Simulation summary

We ran DFT (r2SCAN) on the 119Sn Mössbauer spectrum of Zr5AgSn3 in P63/mcm and found that its isomer shift against CaSnO3 or SnO2 (Sn) is 1.68 mm/s, its quadrupole splitting (Sn) is -0.50 mm/s, its field gradient Vzz (Sn) is 5.51 ×10²¹ V/m² and its field gradient's asymmetry (Sn) is 0.78.
When tetragonal Be1 S4 Zn3 in I-42m, No. 121 is calculated with HSE06+D3, the calculated band gap is 4.1 eV.
We ran DFT (r2SCAN) on tetragonal Bi1 In1 Ni2 Ti2 in I-42d, No. 122 (remark: without LO-TO splitting) and found that its highest zone-center phonon frequency is 251 cm-1.
When hexagonal BN (0001) grown on tetragonal InGaSb2 (100) [zincblende (110)] is calculated with r²SCAN+rVV10, the work of separation is 0.23 J/m², the shortest distance across is 3.68 Å and the interface dipole is -0.18 eV.
We ran r²SCAN+D4 on 1T-CrTe2 and found that its net magnetic moment is 0.9 μB/atom. When CrTe2 (P-3m1) is measured, the saturation moment per atom is 0.5667 μB.
We ran r²SCAN+rVV10 on a-(SiO2)0.91(ZrO2)0.09 (remark: a learned potential made the glass; the cells have voids) and found that its Cahill-Pohl minimum thermal conductivity at 300 K is 1.0 W/(m K), its Cahill-Pohl minimum thermal conductivity at high temperature is 1.1 W/(m K), its longitudinal speed of sound is 5.50 km/s and its transverse speed of sound is 3.42 km/s.
When orthorhombic Br2 Ca1 I2 K2 in Immm, No. 71 is calculated with r²SCAN+rVV10 shifted to the HSE06 gap, the onset of direct absorption at 1 per μm is 4.73 eV, the calculated onset above band gap is 0.64 eV, the onset of direct absorption at 10 per μm is 5.61 eV, the direct absorption at 589 nm is 0.00 per μm and the efficiency of an ideal solar cell 0.5 μm thick by direct absorption is 0.0 %.
When C15 LaRu2 is calculated with DFT (r2SCAN), the log moment slope with log volume is 9.36 and the hydrostatic bulk modulus is 139 GPa.
We ran HISS on the (001) surface of Sc5TiIn6 in Immm (19.9 Å film) (remark: doubtful: it includes the strain energy of another functional's geometry) and found that its surface energy is 1.1 J/m2.
When monoclinic ordered Hf0.5Zr0.5S2 in P2/m, No. 10 (-2% uniaxial deformation along [010]) is calculated with r²SCAN+D3(BJ), the lowest optical phonon at the zone centre (negative if imaginary) is 21.25 cm⁻¹.
We ran r²SCAN with HSE06 band edges on crystalline NiW on amorphous Al2O3 with 4.5 O/nm² between them (remark: a learned potential made the glass; doubtful) and found that its hole barrier is 3.864 eV.
When vanadium substituting for tellurium in a-Te33.33O66.67 (at.%) (average over sites) is calculated with DFT (r2SCAN) (remark: the same calculation in HSE06 failed its lab check; a learned potential made the glass), the transition level above valence band (+1/0) is 1.70 eV, the transition level above valence band (0/-1) is 2.00 eV, the transition level above valence band (-1/-2) is 2.40 eV and the transition level above valence band (0/-2) is 2.20 eV.
When AcCd in Pm-3m is calculated with DFT (r2SCAN), the magnetisation is 0.044 T and the spin polarisation at Fermi level is 29 %.
When rhombohedral Cl6 Cs1 Sb1 in R-3, No. 148 (-2.4% (0001) biaxial strain) is calculated with DFT-PBEsol, the static dielectric constant is 6.
We ran DFT (r2SCAN) on orthorhombic Ag1 Cd1 Cs1 O2 in Cmme, No. 67 and found that its electrons per atom (filled shells, Cs 5p) is 5.9, its band centre from the valence band top (filled shells, Cs 5p) is -8.31 eV, its electrons per atom (filled shells, Ag 4d) is 9.7, its band centre from the valence band top (filled shells, Ag 4d) is -3.52 eV, its electrons per atom (filled shells, Cd 4d) is 9.9 and its band centre from the valence band top (filled shells, Cd 4d) is -7.35 eV.
We ran r²SCAN+U+rVV10 shifted to the HSE06 gap on Rb2FeBr4 in P-1 and found that its refractive index at 589 nm (at 15° from b) is 1.74, its refractive index at 589 nm (at 44° from a) is 1.75 and its refractive index at 589 nm (at 26° from c) is 1.76.
When Sr8PtAu2 in C2/m is calculated with DFT (r2SCAN), the plasma frequency is 2.04 eV, the rms Fermi velocity is 3.17 ×10⁵ m/s, the resistivity times mean free path is 40.3 ×10⁻¹⁶ Ω m², the lowest plasma frequency is 1.79 eV, the highest plasma frequency is 2.36 eV and the resistivity times mean free path along best axis is 31.2 ×10⁻¹⁶ Ω m².
When rhombohedral B6O (01-12) grown on TiO2 (112) (I4_1/amd) is calculated with r²SCAN+rVV10 with HSE06 band edges, the valence offset (film less substrate) is 2.99 eV and the conduction offset (film less substrate) is 2.20 eV.
When orthorhombic As3 Sr3 Zn1 in Cmce, No. 64 is calculated with r²SCAN+rVV10, the plasma frequency is 1.89 eV, the rms Fermi velocity is 2.43 ×10⁵ m/s, the resistivity times mean free path is 36.1 ×10⁻¹⁶ Ω m², the lowest plasma frequency is 1.69 eV, the highest plasma frequency is 2.20 eV and the resistivity times mean free path along best axis is 25.5 ×10⁻¹⁶ Ω m².
We ran r²SCAN+U on monoclinic Mo4 O11 in Cc, No. 9 and found that its mean electron effective mass is 1.90 m_e.
We ran DFT-PBEsol on a sheet of SnInBiTe4 (+3% uniaxial strain along a shortest lattice vector, other dimensions held) and found that its energy relative to the unstrained cell is 3.083 meV/atom and its uniaxial stress, positive in tension is 1.572 N/m.
We ran r²SCAN+rVV10 shifted to the HSE06 gap on monoclinic Cr1 Ge1 S3 in P2_1/m, No. 11 and found that its calculated onset above band gap is 0.89 eV, its onset of direct absorption at 10 per μm is 1.57 eV, its direct absorption at 589 nm is 12 per μm and its efficiency of an ideal solar cell 0.5 μm thick by direct absorption is 5.4 %.
We ran DFT (r2SCAN) on rhombohedral Ge3 Ni4 P9 in R-3, No. 148 and found that its bulk modulus is 127 GPa.
When orthorhombic Ag1 Mg1 Pd14 in Amm2, No. 38 is calculated with DFT (r2SCAN), the mean Bader basin volume (Mg) is 5.4 Å³, the mean Bader basin volume (Pd) is 15.8 Å³ and the mean Bader basin volume (Ag) is 16.0 Å³.
We ran r²SCAN+U on trigonal K2 Mn1 O8 P2 in P-3, No. 147 and found that its energy above hull is 0.0 meV/atom and its density is 2.94 g/cm³.
We ran DFT (r2SCAN) on Mg4NiBi in C2/c and found that its volume is 22 Å³/atom.
When rhombohedral ordered Ga0.2Al0.8Sb in R3m, No. 160 is calculated with SCAN0, the calculated smallest direct gap is 1.954 eV. Experimentally, Ga0.2Al0.8Sb (alloy, F-43m) has a band gap of 1.49 eV (300 K, cast ingot, p-type 8.6e17 to 2.8e18 cm-3, optical).
When Ti3S5Se in Cm is calculated with r²SCAN+rVV10, the mean distance from the Ti site to its 6 nearest neighbours is 2.441 Å.
We ran r²SCAN + spin-orbit coupling on positive charge carriers (holes) in rhombohedral Ag1 N1 O3 in R3c, No. 161 and found that its Seebeck coefficient at 900 K (doping 1e+18 per cm³) is 877 μV/K, its Seebeck coefficient at 900 K (doping 1e+19 per cm³) is 679 μV/K, its Seebeck coefficient at 900 K (doping 1e+20 per cm³) is 480 μV/K and its Seebeck coefficient at 900 K (doping 1e+21 per cm³) is 282 μV/K.
When tetragonal Pd4 Rh1 Ti5(110) surface in P4/mmm, No. 123 (8.0 Å thick) is calculated with r²SCAN+D3(BJ), the density of states within about 0.2 eV of the Fermi level is 1.327 states/eV per atom.
When orthorhombic V3B4 (112) grown on rhombohedral Bi2Se3 (0001) is calculated with r²SCAN+rVV10, the shortest distance across is 2.00 Å and the interface dipole is -0.16 eV.
We ran DFT (r2SCAN) on trigonal Am1 Cs1 O8 S2 in P-3, No. 147 and found that its formation energy is -2.1 eV/atom.